* hcp Mg (P63/mmc): PBE lowest optical phonon at the zone centre (negative if imaginary) 124.8 cm⁻¹
* GdPaO4 (R-3m): PBE volume 13.4 Å³/atom
* altaite (PbTe): r2SCAN+rVV10 lowest optical vibration at Γ 35 cm⁻¹, highest vibration at Γ, with the longitudinal shift 119 cm⁻¹
* In2PBr (Pmn21), two-dimensional (2D) nanosheet, 1 layer: PBE+D3(BJ) cleavage energy 0.20 J/m2
* Li2Be(CN2)2 (P42/mcm): HSE06 formation energy -0.60 eV/atom
* TiMoN (P3m1): PET-OMat-S (machine-learned potential) (remark: without LO-TO splitting) highest zone-center phonon frequency 577 cm-1
* Rb3GdF6 (P21/c): PBE largest atomic moment 6.79 μB, magnetisation 0.37 T, lead of parallel spins over the best other order 0.0 meV per magnetic atom
* Ba (Im-3m), +2.4% uniaxial strain along [111]: optB86b-vdW volume 59.6 Å³/atom; vs observed: unstrained Ba (Im-3m): volume = 63.44 Å³/atom (300 K, diffraction)